We ran PBEsol on Mg2VN3 in Cc and found that its net magnetic moment μ is 0.0 μB/atom. When CuMn3Te3Br in P63/mmc is calculated with r2SCAN, the largest altermagnetic band splitting is 0.39 eV, the mean altermagnetic spin-splitting energy ⟨ΔE⟩ is 0.059 eV and the energy gain of the most stable altermagnetic configuration over the lowest non-altermagnetic one is 26.8 meV per magnetic atom. When LiAgC2 in P-6m2 is calculated with r²SCAN+D4, the formation energy per atom is 0.4 eV per atom. When Nd2Os3B5 in C2 is calculated with r2SCAN, the V/N is 14 Å^3/atom. When KNa2Cu3Sb2 in R-3m is calculated with r²SCAN+rVV10, the V/N is 23 Å^3/atom. We ran r²SCAN+rVV10 on YTe3 in Cmcm and found that its formation energy per atom is -1.1 eV per atom. When In2GaN3 in I-4m2 is calculated with PET-OMAD-S (machine-learned potential), the single-crystal elastic constant C44 is 85.18 GPa, the Voigt-Reuss-Hill Poisson ratio ν_VRH is 0.313, the empirical-model Hv is 9.307 GPa, the polycrystalline longitudinal elastic wave velocity vl is 5.804 km s⁻¹, the transverse sound velocity vt of the polycrystalline aggregate is 3.027 km s⁻¹ and the θD from elastic constants is 417.9 K. When CaAlSiN3 (calcium aluminum silicon nitride) in Cm is calculated with r2SCAN, the D_calc is 3.25 g cm⁻³ and the E_coh per atom is 5.61 eV per atom. In experiments on CaAlSiN3 (Cmc21), the density is 3.26 g/cm³ (Eu2+-activated phosphor). We ran HSE06 on TaVO5(010) in P21/m (9.3 Å thick film) and found that its calculated band-gap energy is 2.6 eV. We ran r²SCAN+rVV10 on tetragonal Heusler Rh2MnSb and found that its maximum local moment m_max is 3.95 μ_B, its Js is 0.86 T, its absolute spin polarisation at the Fermi level is 4 % and its energy advantage of parallel spin alignment over the best alternative arrangement is 17 meV per magnetic atom. We ran SevenNet-l3i5 (machine-learned potential) on rocksalt zirconium mononitride and found that its V/N is 12 Å^3/atom. In the lab, it shows a volume of 11.99 Å³/atom (diffraction). When ThOF2 (thorium oxydifluoride) in P63/mmc is calculated with r²SCAN+rVV10, the D_calc is 9.22 g cm⁻³, the decomposition energy (negative if stable) is -30 meV/atom and the E_coh per atom is 7.17 eV per atom. When ThOF2 (phase not stated) is measured, the density is 9.1 g/cm³. When KLuO2 in R-3m (gap: HSE06, wavelength: 589, thickness: 500) is calculated with r²SCAN with independent particles and HSE06's gap, the difference in optical absorption threshold between polarizations is 0.16 eV, the α(589 nm) is 0.00 per μm, the ε∞ (IPA) is 3.35 and the Abbe number Vd is 44.0. When Zn2SSe in P-4m2 (+4.5% biaxial strain in the (001) plane) is calculated with PBEsol, the calculated band-gap energy is 1.3 eV. We ran PW91 on cubic gallium(III) phosphide (at the lattice parameters of AlP) (remark: doubtful) and found that its effective mass of electrons is 0.31 m_e. Measurements on unstrained GaP (zincblende, F-43m) find an electron mass of 0.35 m_e. When KCuSe in R3m is calculated with r2SCAN, the V/N is 26 Å^3/atom. When KCuSe (P63/mmc) is measured, the volume is 24.06 Å³/atom (diffraction). We ran PBE on α-elemental bismuth and found that its D_calc is 9.40 g cm⁻³, its decomposition energy (negative if stable) is 0 meV/atom, its E_coh per atom is 2.53 eV per atom and its Fermi-level density of states is 0.11 per eV per atom. Experiment gives it a density of 9.8 g/cm³ (rhombohedral, 298 K) and a cohesive energy of 2.15 eV per atom (0 K). We ran r2SCAN on Sc2Os in I4/mmm and found that its resistivity ρ at 300 K is 19 μΩ cm. When Ag2PdSn in P21/m is calculated with SevenNet-l3i5 (machine-learned potential), the V/N is 18 Å^3/atom. When MgO (magnesia) in Fm-3m is calculated with LDA, the static dielectric constant is 10. In experiments on it, the static permittivity is 9.8 (periclase). We ran PBE on CaBe2B2N4 in P4/m and found that its D_calc is 3.30 g cm⁻³ and its E_coh per atom is 5.68 eV per atom. When the (010) surface of orthorhombic PtSi in Pnma (7.3 Å film) is calculated with r²SCAN+rVV10 (remark: doubtful: it includes the strain energy of another functional's geometry), the specific surface energy is 1.8 J/m². When macedonite (lead titanium oxide) (wavelength: 1064) is calculated with at 1064 nm, r²SCAN carried to HSE06's gap by Miller's rule, the maximum phase-matched d_eff at 1064 nm is 0.00 pm/V, the phase-matched figure of merit d_eff²/n³ at 1064 nm is 0.00 pm²/V², the powder d_eff (λ = 1064 nm) is 15.44 pm/V and the largest second-harmonic d coefficient for all-parallel polarisations at a fundamental wavelength of 1064 nm is 18.07 pm/V. When CaF2 (calcium difluoride) in Fm-3m is calculated with r2SCAN, the V/N is 13 Å^3/atom. In the lab, it shows a volume of 13.58 Å³/atom (diffraction). When B2 CoAl in Pm-3m is calculated with r2SCAN, the V/N is 11 Å^3/atom. We ran r²SCAN+rVV10 on Ca2NI in R-3m and found that its DOS effective mass of electrons mde is 1.396 m_e, its smallest principal value of the conduction-band effective mass tensor is 0.54 m_e, its effective electron mass mn* in the direction of largest mass is 0.643 m_e, its interband spacing to the next-higher band at the electron band edge is 0.91 eV, its valence-band DOS effective mass is 5.152 m_e and its hole effective mass in the lightest direction is 3.221 m_e. When the (100) surface of C15 LaPt2 in Fd-3m is calculated with PBE, the specific surface energy is 1.2 J/m². We ran PBE on PdNiGe in P4/nmm (+3% biaxial strain in the (001) plane) and found that its V/N is 14 Å^3/atom. We ran PBE on titania(H) and found that its net magnetic moment μ is 0.0 μB/atom. When BaZn2 in Imma is calculated with PBEsol, the V/N is 24 Å^3/atom. When CuTaTe5 in I-4 is calculated with HSE06, the calculated band-gap energy is 0.6 eV. We ran the learned potential PET-OMATPES, at its own relaxed structure and not DFT's on Mn4Ge2C in I4/mmm and found that its MLIP-relaxed volume is 14.36 Å^3/atom, its MLIP formation energy (MLIP-relaxed structures) is -0.186 eV per atom and its MLIP energy above competing phases (MLIP-relaxed structures) is 63 meV/atom.